Calculated properties

Compound, Space group, Functional, Result, lab value
IrZnLa2O6, "P21/c, #14", DFT (r2SCAN), μ_Ir 0.47 μB, "ordered moment 0.87 μB (monoclinic double perovskite, for Ir, 1.8 K, neutron powder diffraction)"
NaSr2CeF8, I-4m2, r2SCAN+U, μ_Ce 0.95 μB, -
NpGa2InCl6, "R3, #146", r2SCAN+rVV10, μ_Np 3.68 μB, -
PuK2As2O6, "C2/m, #12", DFT (r2SCAN), μ_Pu 3.55 μB, -
B2 iron rhodium, "Pm-3m, #221", DFT (r2SCAN), μ_Fe 3.43 μB; μ_Rh 1.10 μB, "ordered moment 3.17 μB (CsCl type, for Fe, ferromagnetic state above 320 K, near-equiatomic), ordered moment 1 μB (B2, for Rh, ferromagnetic state above the antiferromagnetic-ferromagnetic transition)"
Sn2La4Si, "C2/m, #12", DFT (r2SCAN), μ_Si -0.03 μB, -
GaTi2HfC, "P4/mmm, #123", DFT (r2SCAN), μ_Hf 0.05 μB; μ_Ti 0.24 μB; μ_Ga -0.03 μB; μ_C -0.03 μB, -
HfNb3Co8, R3m, DFT (r2SCAN), μ_Hf -0.22 μB, -
Zn3Fe2Ti3, "P-62m, #189", DFT (r2SCAN), μ_Ti -0.70 μB; μ_Fe 1.88 μB, -
GdKFr2F6, "P-1, #2", DFT (r2SCAN), μ_Gd 6.83 μB, -
InPdBa6, "C2/m, #12", r2SCAN+rVV10, μ_In 0.23 μB, -
CrMg6S8, "Fm-3m, #225", DFT (r2SCAN), μ_Cr 2.68 μB, -